Computed values

formula; space group; system; theory; remark; result; observed
GaIn4P2Sb3; P1; Al at the In position (Al_In) (site 1 of 4), 1 in 16; HSE; doubtful: it includes the strain energy of another functional's geometry; substitution energy E_sub -0.36 eV; -
CaOSZn; P6_3mc; -; GGA-PBEsol; -; computed band gap 2.75 eV; band gap = 3.7 eV (experimental value quoted from Sambrook et al. 2007)
cadmium mercury sulfide CdHgS2; I-42d; +1.5% biaxial strain in the (100) plane, other dimensions held; r²SCAN; -; softest optical mode frequency at q = 0 (negative if unstable) 30.49 cm^-1; -
barium vanadium oxide BaV2O6; P-31m; hole carriers; r2SCAN with spin–orbit coupling; -; "max. power factor/τ (T = 300 K) 9.9 ×10¹⁰ W/(m K² s); max. power factor/τ (T = 600 K) 26 ×10¹⁰ W/(m K² s); max. power factor/τ (T = 900 K) 38 ×10¹⁰ W/(m K² s)"; -
C12H14CaN2O8; C2/m; -; r2SCAN+rVV10; -; "average QTAIM charge of Ca 1.68 e; average QTAIM charge of C 0.59 e; average QTAIM charge of O -1.28 e; average QTAIM charge of N -1.33 e; average QTAIM charge of H 0.29 e"; -
strontium iron copper oxide Sr2FeCuO6; R-3; -; GGA-PBEsol; -; compression modulus 156 GPa; -
copper tantalum oxide Cu6TaO8; F222; -; r2SCAN+U; -; "saturation magnetization 0.062 T; P(E_F) -36 %"; -
Ti2Pt2In; P4/mbm; -; PET-MAD-S 1.6 (machine-learned potential); -; compression modulus 146 GPa; -